Computed values

r2SCAN with HSE06 band edges gives the N_P defect in BaAu2P4 (barium gold phosphide) [Fddd] (at the defect's most favorable μ limit) a formation energy E_f of the defect with charge +1 for a Fermi level at the top of the valence band of 1.91 eV and a formation energy E_f of the defect with charge 0 for a Fermi level at the top of the valence band of 1.60 eV.
r2SCAN meta-GGA predicts that TiPd14Cu intermetallic [P4/mmm] has an electric field gradient V_zz at Ti of -0.98 ×10²¹ V/m², a (V_xx − V_yy)/V_zz at the Ti site of 0.00, a Ti quadrupolar coupling magnitude of 5.87 MHz, a highest ν_NQR(Ti) of 1.26 MHz, an electric field gradient V_zz at Cu of 0.99 ×10²¹ V/m² and a (V_xx − V_yy)/V_zz at the Cu site of 0.00.
PET-OMat-S (machine-learned potential) predicts that Fe4Pd4Ni5 intermetallic [I4/m] has a volume per atom of 12.7 Å^3/atom.
HSE06 hybrid DFT predicts that Th2H2SeS2 [R-3m] has a computed energy band gap of 3.51 eV.
r2SCAN meta-GGA predicts that BaIn5 intermetallic [P6/mmm] has an Im ε_inter at ħω = 0.5 eV of 93, an Im ε_inter at ħω = 0.75 eV of 64, an Im ε_inter at ħω = 1 eV of 58, an Im ε_inter at ħω = 1.25 eV of 39, an Im ε_inter at ħω = 1.5 eV of 34 and an Im ε_inter at ħω = 2 eV of 16.
r2SCAN meta-GGA gives Sr3Rh3Si2 (strontium rhodium silicide) [Pnma] an average volume of strontium atoms by Bader partitioning of 19.3 Å^3, an average volume of rhodium atoms by Bader partitioning of 27.8 Å^3 and an average volume of silicon atoms by Bader partitioning of 18.0 Å^3.
r2SCAN meta-GGA gives Sr2YSbO6 [R-3] a mass density of 5.67 g cm⁻³.
r2SCAN meta-GGA gives VIrPd2 intermetallic [Ama2] a number of 3d electrons per vanadium atom in filled states of 3.7, a vanadium 3d band centre (filled states only, Fermi level at zero) of -2.30 eV, a number of 5d electrons per iridium atom in filled states of 7.9, an iridium 5d band centre (filled states only, Fermi level at zero) of -3.40 eV, a number of 4d electrons per palladium atom in filled states of 9.2 and a palladium 4d band centre (filled states only, Fermi level at zero) of -3.59 eV.
r2SCAN+rVV10 gives Tl2MnSnSe4 (thallium manganese tin selenide) [I-42m] a site magnetic moment (max.) of 4.32 μB, a magnetization of 0.00 T and an energy of the lowest non-ferromagnetic order relative to the ferromagnetic state of -15 meV per magnetic atom.
r2SCAN meta-GGA predicts that La3NiAl5 intermetallic [P-62m] has a R at λ = 450 nm of 60 %, a R at λ = 550 nm of 57 %, a R at λ = 633 nm of 56 % and a R at λ = 650 nm of 56 %.
r2SCAN meta-GGA gives FeTi6S12 (iron titanium sulfide) [C2/m] an elastic modulus c11 of 78.2 GPa, an elastic modulus c12 of 18.3 GPa, an elastic modulus c13 of 34.1 GPa, an elastic modulus c22 of 153 GPa, an elastic modulus c23 of 33.0 GPa and an elastic modulus c33 of 116 GPa.
r2SCAN meta-GGA gives La2Ir3CuAs4 (lanthanum iridium copper arsenide) [P-4m2] a density of states at the Fermi level with spin-orbit coupling of 0.49 per eV per atom.
HSE06 with r2SCAN's spin-orbit shift predicts that CH/ZrSe2 bilayer (remark: unreliable, as it has next to no gap) has a computed band gap E_g of ZrSe2 of 1.08 eV and a computed band gap E_g of CH of 4.32 eV.
MACE-MPA-0 (machine-learned potential) gives CaPbAl2O5 (calcium lead aluminum oxide) [Cm] an E_form of -2.64 eV atom⁻¹.
Measurements on PbHfO3 (perovskite, Pbam) find a band gap of 3.4 eV (optical measurement). HSE06 hybrid DFT predicts that lead hafnium oxide (PbHfO3) [Amm2] has a computed min. direct gap of 3.94 eV.
r2SCAN+rVV10 gives Sn3Te2Se [C2/c] an elastic modulus c44 of 48.1 GPa, an elastic modulus c55 of 48.6 GPa, an elastic modulus c66 of 30.9 GPa, an elastic modulus c15 of -23.5 GPa, an elastic modulus c25 of 23.5 GPa and an elastic modulus c35 of -0.8 GPa.